We ran DFT (r2SCAN) on NiSe2 (Pa-3) (remark: doubtful: it includes the strain energy of another functional's geometry) and found that its formation energy from the elements is -0.25 eV per atom. Measurements on it find a formation enthalpy of -108.9 kJ/mol (298 K, quoted from Gmelin's Handbook of Inorganic Chemistry). We ran DFT (r2SCAN) on CaPtCuGe2 (I-4m2) and found that its CIELAB lightness is 70, its a* value is 13, its color parameter b* is 4 and its chroma C* is 14. When Ca2AuAs (Fm-3m) is calculated with DFT (LDA), the cell volume per atom is 22.0 Å3/atom. When HfMo2NbN4 (Pmm2) is calculated with PET-OMat-S (machine-learned potential), the lowest ω_opt(Γ) (< 0 if imaginary) is 136.0 cm⁻¹.